## Mg$_3$V$_2$O$_5$ (space group R$\bar{3}$m, rhombohedral)
r²SCAN+U results
shear modulus: 124 GPa
Young's modulus: 299 GPa

## Ho$_6$IrO$_{12}$ (space group R$\bar{3}$, rhombohedral)
DFT (r2SCAN) results
shear modulus: 73 GPa
Young's modulus: 191 GPa

## CaCoAuGe$_2$ (space group I$\bar{4}$m2, tetragonal)
DFT-PBEsol results
net magnetic moment: 0.2 μB/atom

## Nb$_2$P (space group Pnma, orthorhombic)
DFT (r2SCAN) results
states at the Fermi level: 0.52 per eV per atom

## Sr$_3$MgPtO$_6$ (space group R$\bar{3}$c, rhombohedral)
DFT (r2SCAN) results
strongest infrared line: 579 cm-1
strongest infrared line's intensity: 1685 km/mol
total infrared intensity: 6140 km/mol
highest polar longitudinal frequency: 658 cm-1

## Y$_3$Ge$_5$(001) [Fdd2]/Ru(10$\bar{1}$0) [P6$_3$/mmc]
r²SCAN+rVV10 results
work of separation: 3.88 J/m²
shortest distance across: 2.41 Å
contact potential: -0.49 eV

## indium metal (In) (space group Cmce, orthorhombic)
DFT (r2SCAN) results
plasma frequency: 4.94 eV
rms Fermi velocity: 10.8 ×10⁵ m/s
resistivity times mean free path: 23.8 ×10⁻¹⁶ Ω m²
lowest plasma frequency: 2.64 eV
highest plasma frequency: 6.81 eV
resistivity times mean free path along best axis: 13.3 ×10⁻¹⁶ Ω m²
experiment: In (I4/mmm): plasma energy 10.9 eV (unrestricted Drude plus two-Lorentz fit)

## ScSbSe$_3$ (space group R3m, rhombohedral), mobile electrons
HSE06 with spin–orbit coupling results
highest power factor over relaxation time (300 K): 8.5 ×10¹⁰ W/(m K² s)
highest power factor over relaxation time (600 K): 25 ×10¹⁰ W/(m K² s)
highest power factor over relaxation time (900 K): 41 ×10¹⁰ W/(m K² s)

## nickel thiophosphate (NiPS$_3$) (space group C2/m, monoclinic)
DFT-PBE results
formation energy: -0.3 eV/atom

## Nb$_3$Cu/amorphous ZrO$_2$
r²SCAN with HSE06 band edges results
remark: a learned potential made the glass; doubtful
hole barrier: 3.96 eV

## Zr$_6$RhCu$_5$ (space group Cmmm, orthorhombic)
DFT (r2SCAN) results
formation energy: -0.2 eV/atom

## AlAs(110) [F$\bar{4}$3m]/AlGaAs$_2$(100) [P$\bar{4}$m2] [zincblende (110)] heterointerface, lattice match 3
r²SCAN+rVV10 with HSE06 band edges results
remark: this method missed its lab check
valence offset (film less substrate): -0.30 eV
conduction offset (film less substrate): -0.07 eV

## DyMg (110) surface (space group Pm$\bar{3}$m, cubic), DyMg termination above DyMg
DFT (r2SCAN) results
work function: 3.7 eV

## Cs$_2$PbCl$_2$F$_2$ (space group I4/mmm, tetragonal)
r²SCAN shifted to the HSE06 gap with spin–orbit coupling results
refractive index at long wavelengths: 1.75
electronic permittivity: 3.05
refractive index at 589 nm: 1.79
birefringence at long wavelengths: 0.107
birefringence at 589 nm: 0.121
Abbe number: 22

## Ga3AlBN5 (space group R3m)
PET-MAD-S 1.6 (machine-learned potential) results
lowest optical phonon at the zone centre (negative if imaginary): 95.46 cm⁻¹

## Cs2NpO2Cl4 (space group C2/m), 237Np Mössbauer spectrum
DFT (r2SCAN) results
isomer shift against NpAl2 (Np): -45 mm/s

## Na$_2$BaSi$_4$ (space group Ima2, orthorhombic)
DFT (r2SCAN) results
electron density of states mass: 1.5 m_e
effective density of conduction states at 300 K: 4.8e+19 per cm³
distance to the next conduction band: 0.13 eV
hole mass: 0.66 m_e
hole density of states mass: 0.88 m_e
effective density of valence states at 300 K: 2.1e+19 per cm³

## Pt$_2$TeSe$_3$ (space group C2/m, monoclinic), positive charge carriers (holes)
r²SCAN with spin–orbit coupling results
remark: The undoped crystal's own electrons and holes change the coefficient by 10 μV/K or more up to 10²⁰ per cm³ at 300 K, up to 10²⁰ at 600 K and up to 10²¹ at 900 K, and the second set's often at heavier doping and lower temperature too. Those values, of which some even have their sign reversed, hang on the gap, and on giving electrons and holes the same relaxation time. r2SCAN usually makes a gap too narrow. HSE06 gives these bands a gap of 0.30 eV
Seebeck coefficient at 600 K (doping 1e+18 per cm³): -76 μV/K
Seebeck coefficient at 600 K (doping 1e+19 per cm³): -61 μV/K
Seebeck coefficient at 600 K (doping 1e+20 per cm³): 76 μV/K
Seebeck coefficient at 600 K (doping 1e+21 per cm³): 62 μV/K

## ZrNb$_3$C$_2$N$_2$ (space group P4/mmm, tetragonal)
PET-OMat-S (machine-learned potential) results
elastic constant C44: 111.5 GPa
Poisson's ratio (Hill average): 0.270
longitudinal speed of sound in a polycrystal: 7.829 km/s
transverse speed of sound in a polycrystal: 4.393 km/s
elastic Debye temperature: 643.7 K

## Sr2ZnSnO5 (space group Cmc21)
DFT (r2SCAN) results
largest shear thickness coupling k2: 13.2 %
largest clamped film e31f: 1.13 C/m²
largest harvesting figure: 8.8 GPa

## alpha-tetrafluoromethane, at 2 GPa
MN12-SX results
theoretical smallest direct gap: 12.42 eV

## zinc(II) selenide (ZnSe) (space group R3m, rhombohedral)
DFT (r2SCAN) results
electrons per atom (filled shells, Zn 3d): 10
band centre from the valence band top (filled shells, Zn 3d): -6.42 eV
electrons per atom (filled shells, Se 4p): 5.2
band centre from the valence band top (filled shells, Se 4p): -2.49 eV

## Gd$_2$CrSbO$_7$ (space group Imma, orthorhombic)
hybrid DFT (HSE06) results
sizes of the largest moments within atomic spheres (Gd): 6.86 μB
sizes of the largest moments within atomic spheres (Cr): 2.51 μB

## Zr(0001)/1L-MoS$_2$ contact
r²SCAN+rVV10 with HSE06 band edges results
remark: the sheet didn't stay whole; this method failed a lab check: a barrier's change between two contacts, against spectra
electron barrier: 0.817 eV
hole barrier: 1.26 eV

## SrGeTeO$_6$ (space group P312, trigonal), at 300 K
DFT (r2SCAN) results
lattice thermal conductivity: 10 W/(m K)
isotopically pure lattice thermal conductivity: 10 W/(m K)
lattice thermal conductivity in 100 nm grains: 6.7 W/(m K)
lattice thermal diffusivity: 4.5 mm²/s
isochoric heat capacity: 2.23 MJ/(m³ K)
heat capacity weighted anharmonic linewidth percent of frequency: 1.1

## BiCrPaO5 (space group C2/c)
r²SCAN+U results
net magnetic moment: 0.0 μB/atom

## MnSn5Se6 (space group C2/m)
r²SCAN+rVV10 results
energy above hull: 61 meV/atom
cohesive energy: 3.58 eV/atom
density: 6.01 g/cm³
formation energy with spin-orbit coupling: -0.483 eV/atom

## RaYbF$_5$ (space group C2/c, monoclinic)
DFT (r2SCAN) results
field gradient Vzz (Ra): 9.55 ×10²¹ V/m²
field gradient's asymmetry (Ra): 0.85

## FrBiSe$_2$ (space group R$\bar{3}$m, rhombohedral)
r²SCAN+rVV10 results
energy above hull: 0.0 meV/atom
density: 7.13 g/cm³
formation energy with spin-orbit coupling: -0.811 eV/atom

## wurtzite zinc(II) oxide (space group P6$_3$mc, hexagonal), Li$_{\mathrm{Zn}}$-In$_{\mathrm{Zn}}$ complex
hybrid DFT (HSE06) results
net spin moment (charge 0): 0 μB

## YBiO4 (space group P2/c), Bi vacancy
r²SCAN with HSE06 band edges results
unpaired electrons (charge +3): 0.00
unpaired electrons (charge +2): 1
unpaired electrons (charge +1): 0.00
unpaired electrons (charge 0): 1

## CrPS4 (space group P-1)
r²SCAN+rVV10 results
bulk modulus: 20 GPa